Within DFT-r2SCAN, Sn substituting for Pb (next to 2 S and 4 Se) in Pb7S2Se2Te3 in P-1 (1 in 14) is found to have a cell length a of 4.418 Å, a lattice constant b of 10.08 Å, a length of lattice vector c of 10.80 Å, a doped-site bond distance d_avg, averaged over the 6 nearest neighbours of 3.094 Å and a relative change in volume per atom of 0.842 %.
Within DFT-r2SCAN, PaVB4 in Cmmm is found to have a maximum on-site magnetic moment of 0.71 Bohr magnetons, a magnetization of 0.00 T, a magnitude of the spin polarization at the Fermi level of 0.00 % and a lowest energy among non-FM spin configurations, referenced to FM of -36 meV per magnetic atom.
D022 VPt3 in I4/mmm was studied in DFT-PBEsol, where its net spin moment equals 0.12 Bohr magnetons per atom. Experiment gives VPt3 (I4/mmm) a saturation moment per atom of 0.025 μB (4.2 K, high-field magnetization to 150 kOe).
F on S's site in GaS in P-6m2 (site 2i at 2/3 1/3 0.15) was studied in r²SCAN+rVV10 with HSE06 band edges, where its ZPL (e⁻ capture at q = +1) equals 1.22 eV, its E_rel (e⁻ capture at q = +1) equals 0.45 eV, its mean phonon energy ħω for electron capture at q = +1 equals 14 meV, its lower bound on the Huang–Rhys factor S for electron capture in charge state +1 equals 32.5, its classical energy barrier to non-radiative electron capture by the defect in charge state +1 equals 0.32 eV and its emission peak energy for radiative electron capture in charge state +1 equals 0.76 eV.
Within r²SCAN+rVV10, Tl2SnIBrCl2 in I4mm is found to have a me* of 0.36 m_0.
the lead hafnium niobium oxide Pb2HfNbO6 in I4/mmm was studied in DFT-HSE06, where its N(E) within ~0.4 eV of EF equals 0.359 states/eV per atom.
Ge4Sn2S3Se3 in Cm was studied in MACE-MPA-0 (machine-learned potential) (remark: doubtful: it relaxed to a cell whose proportions differ from the given one's by over 8%), where its mean atomic volume equals 24.3 Å³/atom.
the barium holmium cobalt oxide BaHoCo4O7 in Cmc21 was studied in r²SCAN+U (remark: 4f levels left out), where its formation energy relative to the convex hull equals 9 meV per atom, its density equals 6.09 g/cm3 and its M_tot (excl. 4f) equals 0.00 μB per formula unit.
Nb on the vanadium site in intermetallic Ta2V3Mo in R-3m (1/12 substitution) was studied in DFT-HSE06 (remark: doubtful: the average over energy may be far from the value at the Fermi level itself, and can even change the other way), where its N(E) within ~0.4 eV of EF equals 0.410 states/eV per atom.
Within r²SCAN+rVV10, Rb2Nd2NpS6 in C2/m is found to have a density of states effective mass for electrons of 6.2 m_0, an effective DOS Nc (T = 300 K) of 3.8e+20 per cm³, an E(next same-spin CB) − E(lowest CB) of 0.01 eV, an effective mass of holes of 9.7 m_0, a density of states effective mass of holes of 11 m_0 and an effective density of states in the valence band at 300 K of 9e+20 per cm³.
Within r²SCAN+rVV10, a-Al0.65Ca0.19B0.16O1.302N0.069 (remark: a learned potential made the glass) is found to have an electronic dielectric constant εel of 2.79 and an εs of 8.81.
Within DFT-r2SCAN, intermetallic Ba12Sr3Mg in P4/mmm is found to have a formation energy of 0.02 eV atom⁻¹.
a-O60Ba20Ti20 was studied in r²SCAN+rVV10 (remark: a learned potential made the glass; this method failed its lab check; its conductivities tend to be low), where its Allen-Feldman thermal conductivity at 600 K equals 0.590 W m⁻¹ K⁻¹.
A15-type V3Ge was studied in vdW-DF3-opt2, where its isotropic modulus of rigidity equals 45.1 GPa, its polycrystalline elastic modulus E equals 126 GPa, its ν_iso equals 0.392, its elastic tensor component C11 equals 247 GPa, its elastic tensor component C12 equals 168 GPa and its elastic tensor component C13 equals 168 GPa. When it is measured, the C11 is 286.6 GPa (A15, single crystal, 77 K) and the C12 is 104.2 GPa (single crystal, 300 K, ultrasonic pulse technique).
Within DFT-r2SCAN, monazite-type SrCrO4 is found to have a distance between the nearest chromium and oxygen atoms of 1.63 Å and a distance between the nearest strontium and oxygen atoms of 2.58 Å.
Within r²SCAN+U, the nickel chromium niobium oxide Ni8CrNb15O48 in P1 is found to have a formation energy of -2.57 eV atom⁻¹.
intermetallic BaAc2Tl3 in P4/mmm was studied in DFT-r2SCAN, where its spectral width of the hyperbolic regime equals 0.00 eV and its mean ε2 over 800–2500 nm (interband only, no Drude term) equals 34.
intermetallic V2MoRh in P4/mmm was studied in r²SCAN with spin–orbit coupling, where its orbital contribution to the V magnetic moment with spins oriented along the c axis equals -0.003 Bohr magnetons and its vanadium orbital moment m_orb for S ∥ a equals -0.003 Bohr magnetons.
ordered Hf0.875Ti0.125O2 in P-1 was studied in DFT-r2SCAN, where its K0 equals 203 GPa.
Within DFT-r2SCAN, the (20-1) surface of La2AgP2O in C2/m (ending in La over P) is found to have a direction-averaged surface stress (tensile positive) of 1.8 N/m.
Within DFT-r2SCAN, the nickel rhodium zinc carbide NiRh2ZnC in P4/mmm is found to have a mean atomic volume of 12.0 Å³/atom.
intermetallic Zn3Al in Cmmm was studied in PET-MAD-S 1.6 (machine-learned potential), where its formation energy equals 0.02 eV atom⁻¹.
Th2ScB6C3 in P6/mmm was studied in DFT-r2SCAN, where its formation energy equals -0.67 eV atom⁻¹.
Within DFT-r2SCAN, rock-salt MgSe in Fm-3m is found to have a specific heat cv at 298 K of 0.455 J/g·K.